First-principles data

Crystal	Space group	Case	Functional	Remark	Result	lab value
LaRh2 on Si(111)	-	-	r2SCAN with HSE06 band edges	this method failed its lab check	barrier height ΦBn 0.62 eV; barrier height ΦBp 0.50 eV	-
BaZnP14	Pnma	-	r²SCAN	-	CBM effective mass 0.89 m_0	-
tetragonal Sc3PdO(100) surface	I4/mcm, #140	film thickness 6.0 Å	HSE06	-	calculated band gap 0.00 eV	-
FeAgZn4	P4/mmm	-	r²SCAN	-	imaginary part of the interband dielectric function at 3 eV 17; imaginary part of the interband dielectric function at 5 eV 5.4	-
tetragonal Tl4SnS3	P4/ncc, #130	-	r2SCAN+rVV10	-	volume 27.1 Å³/atom	volume = 27.26 Å³/atom (diffraction)
cubic W2VMo	Fm-3m, #225	in the unit cell of Nb2VMo	BEEF-vdW	without LO-TO splitting	highest-frequency Γ mode without LO–TO splitting 255 1/cm	-
monoclinic BaNiZn11	C2/m, #12	-	r²SCAN	-	g(EF) 0.44 per eV per atom	-
SrBe2N2	I4/mcm	O on N's site	HSE06	-	(+/0) charge transition level above the VBM 3.02 eV; (+/0) charge transition level below the CBM 0.04 eV	-